DFT results

We ran r2SCAN+rVV10 on Sn(100) on Hf-ended HfB2(0001) (aluminium diboride structure) and found that its work of separation (WoS) is 3.21 J/m^2 and its equilibrium interfacial distance d0 is 2.43 Å.
When Ag2AsBiS4 (Imma) is calculated with r2SCAN shifted to the HSE06 gap, the long-wavelength refractive index is 4.07, the optical dielectric constant is 16.6, the optical constant n at 589 nm is 5.11, the long-wavelength Δn is 0.140, the optical anisotropy Δn (589 nm) is 0.383 and the optical absorption edge at 1 μm⁻¹ (direct transitions only) is 1.67 eV.
When Rb2S3SeY2 (P3m1) is calculated with r2SCAN+rVV10, the centroid of the occupied S 3p PDOS (E_VBM = 0) is -1.76 eV.
When Cd2F8Pb (I-42m) is calculated with r2SCAN, the me* in the ab plane is 0.41 m_0 and the effective electron mass in the c direction is 0.46 m_0.
We ran HSE06 on F3KOTe (20-1) (P2_1) (outermost layer half a plane of F, subsurface K, Te, half a plane of F and O2F2, from the bulk band edges) and found that its VBM depth below vacuum is 7.93 eV.
We ran r2SCAN on B2La2N2NiRh (P-4m2) and found that its modulus of rigidity is 75.1 GPa, its tensile modulus is 196 GPa, its Poisson ratio (ν) is 0.31, its theoretical density is 7.54 g cm⁻³, its bulk modulus of elasticity is 168 GPa and its universal anisotropy index A^U is 0.29.
We ran r2SCAN on wurtzite carborundum and found that its ε_elec from r2SCAN is 6.59. Experimentally, it has an electronic permittivity of 6.51 (in the basal plane, long-wavelength limit of Cauchy fit to measured indices).
When F5NiZn (P2_1/c) is calculated with r2SCAN+U, the elastic stiffness C46 is 13.9 GPa.